Crystal; Symmetry; experiment; Functional; Lattice constant a [Å]; Lattice constant c [Å]; Density [g/cm³]; Mean distance to the nearest neighbour [Å]; Β of the conventional cell [°]; Shortest distance from C to its first shell of neighbours [Å]
C5H4N2O2; P21/m; a = 6.008, b = 6.352, c = 7.483 Å (single crystal, 293 K, single-crystal X-ray diffraction, on the paper's own axes); r2SCAN+D3(BJ); 5.935; 7.423; 1.667; 1.155; 111.4; 1.079